DFT results

Formula & Symmetry & System & measured & Method & Remark & Result \\
\hline
Y6BiAs4 & Cmcm & - & - & r2SCAN+rVV10 & - & Drude plasma frequency 2.03 eV; root mean square (RMS) electron velocity on the Fermi surface 3.58 ×10⁵ m/s; bulk resistivity × electron mean free path 46.4 ×10⁻¹⁶ Ω m²; min. plasma freq. 1.18 eV; maximum plasma frequency 2.43 eV; resistivity–mean free path product along the best axis 33.4 ×10⁻¹⁶ Ω m² \\
ZrPtSi & P63mc & (10-10) surface, 14.6 Å film & - & HSE12s & - & theoretical band gap 0.00 eV \\
BaMgPtAg & R3m, rhombohedral & - & - & r2SCAN & - & B_0 48 GPa \\
monoclinic HfO2 & P21/c & Ba on Hf's site next to a vacancy of O & - & HSE06 & the host may rearrange around Ba_Hf–v_O(+2); a lower state of Ba_Hf–v_O(+2) may be missing & ε(+2/0) − E_v 0.94 eV; E_c − ε(+2/0) 4.75 eV \\
Sr3In11 & Immm, orthorhombic & - & - & r2SCAN & - & temperature coefficient of resistance (TCR) at 300 K 0.34 % per K; electrical resistivity at 77 K 8.4 μΩ-cm; lowest 8 nm nanowire resistivity among the three axes at 300 K 56 μΩ-cm; current-weighted average electron MFP ⟨ℓ⟩ at 300 K 6.2 nm; Drude lifetime τ_D at T = 300 K 7.0 fs; Wiedemann–Franz electronic thermal conductivity at 300 K 20 W/(m·K) \\
NbS3-I & P-1, triclinic & tungsten dopant on a niobium site (site 2 of 2), 1 out of 8 & - & r2SCAN+D3(BJ)+SOC & doubtful: it includes the strain energy of another functional's geometry & substitution energy 2.58 eV \\
Pm-3m Pd3Sn(111) on R-3 ZnPtF6(01-12) & - & - & - & r2SCAN+rVV10 & this method failed a lab check: work of separation & work of separation 0.574 J/m² \\
MgInVO4 & P4_1, tetragonal & - & - & r2SCAN+U & - & net magnetic moment μ 0.29 Bohr magnetons per atom \\
C54 TiGe2 & Fddd, orthorhombic & - & volume 15.97 Å³/atom (diffraction) & r2SCAN & - & mean atomic volume 15.8 Å^3/atom \\
La2IrAuC & P4/mmm, tetragonal & - & - & r2SCAN & - & bare intraband plasma frequency ħω_p 4.54 eV; minimum unscreened plasma energy over polarizations 4.27 eV; lowest plasmon energy ħω_pl 8.25 eV; plasmonic quality factor −ε_1/ε_2 at 633 nm 0.31; percentage of solar radiation absorbed by an opaque slab 47 %; visible transmittance T_vis at a film thickness of 10 nm 38 % \\
Zr4AlSi & I422, tetragonal & - & - & r2SCAN & - & real permittivity ε′ at 633 nm 2.0; imaginary permittivity ε″ at 633 nm 18 \\
Fm-3m NaCl(100) on Pa-3 PtP2(100) & - & - & - & r2SCAN+rVV10 & - & work of separation 0.418 J/m²; shortest interatomic distance across the interface 2.86 angstrom; potential step due to the interface dipole -0.867 eV \\
VCo(211) & Pm-3m, cubic & - & - & r2SCAN & - & WF 4.05 eV \\
Pt3AlB & R-3c, rhombohedral & - & - & r2SCAN & - & mean atomic volume 13.6 Å^3/atom \\
rhombohedral InSe(0001) grown on Pr2O2Te(101) & - & - & - & r2SCAN+rVV10 & - & work of separation 0.374 J/m²; shortest interatomic distance across the interface 3.25 angstrom; potential step due to the interface dipole 0.880 eV \\
Hf3SiO8(100) & P-43m, cubic & terminated by 2 O over HfSi, from the bulk band edges & - & HSE06 & - & surface ionisation energy 8.79 eV \\
Nb2WO7F & Cmmm, orthorhombic & - & - & r2SCAN+U & - & mean atomic volume 11.9 Å^3/atom \\
ZnSiN2 & I-42d & (110) surface, ending in N over ZnSi, from the bulk band edges & - & r2SCAN & - & surface ionisation energy 6.53 eV \\
Fr2NaInBi2 & Ibam, orthorhombic & - & - & r2SCAN+rVV10 & - & occupation n_5s per In atom 1.2; VBM-referenced center of mass of the occupied In 5s partial DOS -5.11 eV; occupation n_5p per In atom 1.9; occupation n_6s per Bi atom 1.7; VBM-referenced center of mass of the occupied Bi 6s partial DOS -10.15 eV; occupation n_6p per Bi atom 4.1 \\
Ba2Pt4Ga3Ge & P-4m2 & - & - & r2SCAN & - & N(E_F) 0.53 per eV per atom \\
CaZnPb & P6_3mc, hexagonal & electrons & - & HSE06 + spin-orbit coupling & - & (S²σ/τ)_max at T = 300 K 8.3 ×10¹⁰ W/(m K² s); (S²σ/τ)_max at T = 600 K 27 ×10¹⁰ W/(m K² s); (S²σ/τ)_max at T = 900 K 51 ×10¹⁰ W/(m K² s) \\
AgF & Pm-3m & - & bulk modulus 110 GPa (8-coordinate, high-pressure phase) & r2SCAN & - & dω/dP of the highest-frequency phonon 7.1 cm-1/GPa; Grüneisen parameter γ_i of the highest-wavenumber mode 4.40; lowest mode gamma of vibrations at 50 cm-1 or higher 4.4; elastic bulk modulus 94 GPa \\
TiSn3O8 & Immm, orthorhombic & - & - & r2SCAN & - & low-frequency dielectric constant 20.0 \\
cubic SrTiO3 & Pm-3m, cubic & fluorine dopant on an oxygen site, at the defect's most favorable μ limit & - & r2SCAN with HSE06 band edges & further charges may be stable; The perfect crystal gains by a distortion that a defect or a carrier set off in another calculation, so it is probably unstable at 0 K, and these numbers are for the undistorted form & ΔH_f (E_F = E_VBM + E_g/2) -1.55 eV \\
Ta2Nb3C4 & C2/m, monoclinic & - & - & r2SCAN & - & Drude plasma frequency 3.87 eV; root mean square (RMS) electron velocity on the Fermi surface 5.10 ×10⁵ m/s; bulk resistivity × electron mean free path 17.5 ×10⁻¹⁶ Ω m²; min. plasma freq. 3.35 eV; maximum plasma frequency 4.39 eV; resistivity–mean free path product along the best axis 14.1 ×10⁻¹⁶ Ω m² \\
PtZn4 & I4/m, tetragonal & - & - & r2SCAN & - & ε″ (interband, 0.5 eV) 52; ε″ (interband, 0.75 eV) 52; ε″ (interband, 1 eV) 40; ε″ (interband, 1.25 eV) 35; ε″ (interband, 1.5 eV) 33; ε″ (interband, 2 eV) 18 \\
orthorhombic CaTiO3 & Pnma & interstitial Ti & - & r2SCAN with HSE06 band edges & further charges may be stable; By its imaginary polar vibration the perfect crystal would distort at 0 K, and these numbers are for the undistorted form & ε(+4/+3) − E_v 3.52 eV \\
InGa3P3Sb & Pm, monoclinic & - & - & r2SCAN & - & lowest ω_opt(Γ) (< 0 if imaginary) 49.17 cm-1 \\
CaCo3B2 & P6/mmm, hexagonal & - & - & HISS & - & electronic density of states near the Fermi level (within about 0.4 eV) 0.124 states/eV per atom \\
Na2PdS8O26 & P2_1/c, monoclinic & - & - & r2SCAN + spin-orbit coupling & - & spin splitting ΔE_VB 0.00 meV; coefficient α of the SOC-induced valence-band spin splitting 0.00 eV Å; conduction band spin-splitting energy 0.00 meV; spin-splitting coefficient α for conduction electrons 0.00 eV Å \\
In4NAs3 & Amm2, orthorhombic & -0.75% biaxial strain parallel to (001) & - & HSE06 & - & strain energy per atom 0.763 meV per atom; mean in-plane stress σ_∥ (positive = tensile) -0.617 GPa \\
Sc2In3GaN6 & C2/m, monoclinic & - & - & PBEsol & - & mean atomic volume 11.6 Å^3/atom \\